DFT-PBE run on Ca5(BO3)3F (Cm) finished: volume = 12.9 Å^3/atom; vs lab value: volume = 12.59 Å³/atom (diffraction)
DFT-r2SCAN run on Zn2MoO4(TeO3) (P2_1) finished: volume = 14.2 Å^3/atom; vs lab value: volume = 14.14 Å³/atom (293 K, diffraction)
r2SCAN+rVV10 run on ZnTe (P-3m1) finished: volume = 28.2 Å^3/atom; vs lab value: ZnTe (F-43m): volume = 28.22 Å³/atom (diffraction)
DFT-HSE06 run on Mg3(SO4)2(OH)2 (C2/m) finished: volume = 10.7 Å^3/atom; vs lab value: Mg3(SO4)2(OH)2 (P43212): volume = 10.53 Å³/atom (293 K, diffraction)
r2SCAN+rVV10 run on V2O2F (C2/m) finished: volume = 10.4 Å^3/atom
DFT-r2SCAN run on RuOsB2 (Imm2) finished: volume = 10.2 Å^3/atom
DFT-HSE06 run on chalcopyrite MgSiAs2 (I-42d) finished: volume = 23.4 Å^3/atom
r2SCAN+rVV10 run on CsLaGeTe4 (P2_1) finished: volume = 38.8 Å^3/atom
DFT-PBE run on Li5GaS4 (P2_1/m) finished: volume = 17.0 Å^3/atom
vdW-DF-cx run on wurtzite BP (P63mc), at 6 GPa finished: volume = 11.5 Å^3/atom; vs lab value: BP (F-43m) at ambient pressure: volume = 11.68 Å³/atom (diffraction)
DFT-r2SCAN run on AlB2-type TaB2 (P6/mmm), -3% isotropic strain within the (11-20) plane finished: volume = 8.7 Å^3/atom; vs lab value: unstrained TaB2 (P6/mmm): volume = 8.93 Å³/atom (diffraction)
PET-OMAD-S (machine-learned potential) run on Hf5NbN6 (P-3m1), -0.5% isotropic strain within the (0001) plane finished: volume = 11.2 Å^3/atom
r2SCAN+rVV10 run on GdTcO4I2 (I-4m2) finished: volume = 24.4 Å^3/atom
DFT-PBE run on CsBe2F5 (P31m) finished: volume = 16.3 Å^3/atom; vs lab value: CsBe2F5 (P4132): volume = 15.62 Å³/atom (diffraction)
DFT-r2SCAN run on Mg5Cu2Ge (I4/mcm) finished: volume = 18.4 Å^3/atom
DFT-PBE run on In2TeSe (R-3m) finished: volume = 28.5 Å^3/atom
r2SCAN+U run on K4AlCr2F12 (P42/mmc) finished: volume = 13.9 Å^3/atom
DFT-r2SCAN run on Ca2AuAs (Fm-3m) finished: volume = 23.6 Å^3/atom
r2SCANh run on CsNbN2 (I-42d) finished: volume = 21.0 Å^3/atom
DFT-PBEsol run on CsBi2F7 (Cmmm) finished: volume = 19.5 Å^3/atom
r2SCAN+rVV10 run on Ac2MgTe7 (Cmmm) finished: volume = 33.0 Å^3/atom
DFT-r2SCAN run on NaBi2O2Cl3 (I4/mmm) finished: volume = 20.5 Å^3/atom
Vashishta (force field) run on 3C-SiC (F-43m), +3% uniaxial strain along [111] finished: volume = 10.5 Å^3/atom; vs lab value: unstrained SiC (F-43m): volume = 10.35 Å³/atom (diffraction)
DFT-PBE run on KAuO2 (Pmmm) finished: volume = 17.0 Å^3/atom; vs lab value: volume = 15.75 Å³/atom (diffraction)
DFT-PBEsol run on Y3AgIr2 (P-3m1) finished: volume = 20.3 Å^3/atom
PET-MAD-S 1.6 (machine-learned potential) run on K3P (Fm-3m) finished: volume = 30.6 Å^3/atom
DFT-r2SCAN run on GaBAs2 (R3m) finished: volume = 18.1 Å^3/atom
DFT-r2SCAN run on TiIrAl2 (I-4m2) finished: volume = 14.7 Å^3/atom
r2SCAN+rVV10 run on KGeBrCl2 (Pna21) finished: volume = 29.6 Å^3/atom
r2SCAN+rVV10 run on Y4SbO4Br (Cmmm) finished: volume = 18.7 Å^3/atom
DFT-r2SCAN run on Li7NiMo2O10 (P-1) finished: volume = 8.8 Å^3/atom
r2SCAN+rVV10 run on BaPb2S3 (Immm) finished: volume = 28.3 Å^3/atom